Measured properties

LiAg (I41/amd, 8 atoms per cell, powder diffraction) | experimental | cell volume V 129.9 Å³, or 16.24 Å³ per atom
SrTiO3 (Pm-3m, Z = 1, neutron powder diffraction) | experimental | cell volume V 59.5 Å³, or 11.90 Å³ per atom
AgInTe2 (I-42d, Z = 4, experiment) | experimental | cell volume V 524 Å³, or 32.75 Å³ per atom
HoMnO3 (P63cm, Z = 6, diffraction) | experimental | cell volume V 372.8 Å³, or 12.43 Å³ per atom
UGa3 (Cu3Au type, Pm-3m, Z = 1) | experimental | cell volume V 77.13 Å³, or 19.28 Å³ per atom
FeCr2O4 (cubic spinel, Fd-3m, Z = 8, 298 K) | experimental | cell volume V 587.8 Å³, or 10.50 Å³ per atom
Ba2TmTaO6 (Fm-3m, 40 atoms per cell, experimental value quoted from Doi and Hinatsu) | experimental | cell volume V 594 Å³, or 14.85 Å³ per atom
Be3Al2Si6O18 (beryl, P6/mcc, 58 atoms per cell) | experimental | cell volume V 675.8 Å³, or 11.65 Å³ per atom
GaPd (P213, Z = 4, 295 K, Guinier powder X-ray diffraction) | experimental | cell volume V 117.4 Å³, or 14.68 Å³ per atom
NH3 (cubic, P213, Z = 4, 171 K) | experimental | cell volume V 135.6 Å³, or 8.48 Å³ per atom
Yb2Ge2Ir (C2/m, 20 atoms per cell, diffraction) | experimental | cell volume V 392.2 Å³, or 19.61 Å³ per atom
K2Ga3CuSe6 (C2/c, 96 atoms per cell, 293 K, diffraction) | experimental | cell volume V 2513 Å³, or 26.18 Å³ per atom